compound, symmetry, system, theory, remark, result, measured
hexagonal Ag6Ge, #176, -, r2SCAN+rVV10, -, shear modulus 22 GPa; Young's modulus of elasticity 63 GPa, -
orthorhombic SnLi5, #63, -, r2SCAN meta-GGA, -, theoretical density 2.37 g/cm³; formation energy with respect to competing phases 19 meV/atom; cohesive energy 2.18 eV atom⁻¹; density of states at the Fermi level 0.33 per eV per atom, -
wolframite InTaO4, P2/c, -, mBJ, -, electron effective mass 1.21 mₑ, -
AsSbSe2Te, -, "sheet, two layers, turned 180°, Se over Se", PBE+D3(BJ), -, interlayer binding energy E_b of the two sheets 0.237 J/m², -
elemental silver (Ag), -, -, DFT (PBEsol), -, B_0 120 GPa, "bulk modulus = 103.8 GPa (300 K, adiabatic)"
trigonal SnSSe, #156, "isolated sheet, thickness of 2 layers", PET-MAD-S 1.6+D3(BJ) (machine-learned potential), -, cleavage energy E_cl 0.3 J/m², -
orthorhombic Sc2MgCl6, #43, -, r2SCAN meta-GGA, -, volume per atom 23 A^3/atom, -
orthorhombic PdGeO3, #51, -, "r2SCAN, of the electrons alone", -, birefringence 0.309; refractive index n 2.170, -
orthorhombic FeSeS, #31, -, DFT (PBEsol), -, B_0 154 GPa, -
cubic AlTcNb2, #225, -, DFT (PBEsol), -, volume per atom 16 A^3/atom, -
BiIO4, C2221, -, r2SCAN+rVV10, -, theoretical density 7.30 g/cm³; formation energy with respect to competing phases 54 meV/atom; cohesive energy 3.37 eV atom⁻¹, -
AlB2-type TaB2, P6/mmm, -, PET-MAD-S 1.6 (machine-learned potential), -, Hill-averaged shear modulus G_H 200.2 GPa; E_Hill 474.2 GPa; c11 501.6 GPa; c12 106.1 GPa; c13 158.8 GPa; c33 405.2 GPa, "shear modulus = 228 GPa (powder), Young's modulus = 478 GPa (ceramic, 298 K, extrapolated to zero porosity)"
Ga2SeS, P63mc, "sheet, 3 layers", PBE+D3(BJ), -, cleavage energy E_cl 0.3 J/m², -
cubic BiNaK2, #225, -, r2SCAN+rVV10, -, heat of formation -0.4 eV atom⁻¹, -
demicheleite-(Cl) (bismuth sulfide chloride), -, -, HSE06 with spin-orbit coupling, -, offset of the lowest direct bandgap above the fundamental bandgap (HSE06 hybrid functional with spin–orbit interaction) 0.09 eV; spin–orbit lowering of the HSE06 gap E_g 0.67 eV, -
orthorhombic cesium peroxide (CsO), #71, (001) plane strained biaxially by +1.2%, BLYP+D3, -, ΔE vs. the undeformed cell 0.974 meV/atom; mean in-plane normal stress in the tension-positive convention 0.444 GPa, -
orthorhombic silicon disulfide (SiS2), #33, -, HSE06+D3, -, theoretical E_gap 4.1 eV, -
AlBN2, R3m, -1.5% biaxial strain in the (0001) plane, DFT (PBEsol), -, B_0 281 GPa, -
Mn5O5(OH)3Br2, Pm, -, DFT (PBE), -, theoretical lowest direct bandgap 1.22 eV, -
cubic TiCu4Te4, #215, -, DD-r2SCANH with spin-orbit coupling, -, theoretical E_gap 1.5 eV, -
rutile cobalt difluoride, -, -, "PBEsol, harmonic", -, "softest optical mode frequency at q = 0 in GGA-PBEsol (negative if unstable) 71 cm-1; PBEsol wavenumber of the highest mode at q = 0 with no LO-TO correction 453 cm-1; lowest phonon frequency at cell-doubling q-points (PBEsol, negative if imaginary) 68 cm-1; most negative imaginary-mode wavenumber calculated with the PBEsol functional (0 if none) 0 cm-1; upper edge of the PBEsol phonon spectrum 456 cm-1; mean vibrational frequency calculated with the PBEsol functional 253 cm-1", -
orthorhombic Be2CuBS4, #31, -, r2SCAN meta-GGA, -, net spin moment 0.0 μ_B/atom, -
monoclinic BiNaO2 (001), #15, t_film = 9.6 Å, DFT (PBE), -, mean distance to the closest neighbouring atom 2.185 Å; film thickness (nucleus to nucleus) 7.411 Å; minimum atomic pair distance r_min 2.048 Å, -
tetragonal SnCuO2, #99, "isolated sheet, thickness of 2 layers", vdW-DF-cx, -, density of states within about 0.2 eV of the Fermi energy 0.388 states/eV per atom, -
orthorhombic Ru3Pt, #47, fixed PtCu3 cell, DFT (PBEsol), -, mean distance to the closest neighbouring atom 2.550 Å; Ru-site bond length averaged over the 12 nearest neighbours 2.593 Å, -
tetragonal KSb, #139, temperature: 300, "Boltzmann equation in PET-MAD, on a structure that the potential relaxed and DFT didn't", -, "orientationally averaged κ_ph at T = 300 K from the BTE with MLIP force constants 1.32 W/(m·K); κ_L along the highest-κ_L direction (BTE, MLIP, 300 K) 1.42 W/(m·K); lowest directional lattice thermal conductivity at 300 K from the Boltzmann transport equation with a machine-learning interatomic potential 1.27 W/(m·K); max/min LTC anisotropy at 300 K (MLIP-BTE) 1.12; mean lattice contribution to the thermal conductivity at 300 K with all elements monoisotopic (Boltzmann equation, machine-learnt potential) 1.33 W/(m·K); MLIP-predicted mean relative line width of the phonon modes at 300 K from the Peierls-Boltzmann equation 2.7 %", -
monoclinic PbSrO2, #11, -, r2SCAN+rVV10, without LO-TO splitting, highest-frequency Γ mode without LO–TO splitting 567 cm-1, -
tetragonal ZnCdS2, #115, -, PET-MAD-S 1.6+D3(BJ) (machine-learned potential), -, "lattice thermal conductivity at 300 K, averaged over x, y and z 13.35 W/(m·K); κ_L (⊥ c, 300 K) 14.30 W/(m·K); phonon thermal conductivity along the c-axis at 300 K 11.44 W/(m·K); mean phonon thermal conductivity κ_ph at 300 K, excluding phonon-isotope scattering 14.26 W/(m·K)", -
Mg4VO5, R-3m, -, r2SCAN meta-GGA, -, heat of formation -2.8 eV atom⁻¹, -
cubic calcium titanium oxide (CaTiO3), #221, fixed SrTiO3 cell, PET-OMat-S+D3(BJ) (machine-learned potential), -, frequency of the lowest Γ-point optical mode (negative values denote imaginary frequencies) -162.6 cm-1, -
monoclinic Pt2RbB2, #12, -, r2SCAN meta-GGA, -, lowest principal plasma energy 0.87 eV; integrated solar absorptance A_sol of an optically flat surface 69 %; negative of the ratio of the real to the imaginary part of the permittivity at 633 nm 0.00; reflectivity R(λ = 633 nm) 16 %; visible light transmittance of a film 10 nm thick 83 %; reflectivity difference ΔR between polarisations at λ = 633 nm 2 points, -
beta-Sn, I41/amd, +2.4% biaxial strain in the (001) plane, WC, doubtful, ΔE vs. the undeformed cell 8.279 meV/atom, -